Simulation summary

crystal; symmetry; system; method; remark; calculated VBM–CBM gap [eV]; measured
Cr2FeGaN; P4/mmm; +2.4% biaxial strain in the (001) plane; PBEsol+SOC; -; 0.0; -
C14H12N2NiO2; P21/c; -; DFT-HSE06; -; 3.0; -
SrPrTc2O5N; I222; -; DFT-HSE06; 4f levels left out; 1.6; -
Pd3Pt7Cu2; P2/m; -; DFT-r2SCAN; -; 0.0; -
orthorhombic barium bromide; Pnma; on the r2SCAN+rVV10 structure; HSE06 with spin-orbit coupling; -; 5.2; -
TlSnSbBr6; P312; -3.6% biaxial strain in the (0001) plane, other dimensions held; DD-r²SCANH; -; 2.9; -
Cs2RbLuF6; Fm-3m; -; DFT-HSE06; -; 8.1; -
Rb2PbSeS; P21/m; -; DFT-HSE06; -; 1.8; -
C4H4O2N2; P21/c; -; DFT-HSE06; -; 2.8; -
RbVCl6; C2/m; -; DFT (LDA); -; 0.5; -
KRhPaS3; Cmcm; -; DFT-HSE06; -; 0.0; -
Na3AuO; Pm-3m; +2% biaxial strain in the (001) plane; DFT-HSE06; -; 1.8; -
Cs3Rb2US6; C2/m; -; r²SCAN+rVV10; -; 0.0; -
CaPb3Ge2O8; C2; -; DD-r²SCANH; -; 4.8; -
Sr2ZnGe2O7; P-421m; -; GW (G₀W₀@r²SCAN); -; 6.1; band gap 4.31 eV (powder, 295 K, diffuse reflectance)
Sn2SCl2; P21/m; -; DFT-HSE06; -; 2.1; -
ZnAg3; Pmmm; on the lattice of MgAg3; HISS; -; 0.0; -
C10H8Br2N2Zn; C2/c; -; DFT-HSE06; -; 3.6; -
C9H5ClN2OS; P-1; -; DFT-HSE06; -; 4.3; -
In3Ga2Sn3; Immm; -; DFT-r2SCAN; -; 0.0; -
C14H14N2NiO5S2; P-1; -; DFT-HSE06; -; 4.2; -
MoPt6Pd; P4/mmm; -; DFT-HSE06; -; 0.0; -
HgZnS2; Cm; -; DFT-HSE06; -; 1.5; -
Sr2SnO4 (strontium orthostannate); Cmce; -; DFT (LDA); -; 2.9; optical gap 4.6 eV (roughly, at an unstated temperature, by optical absorption)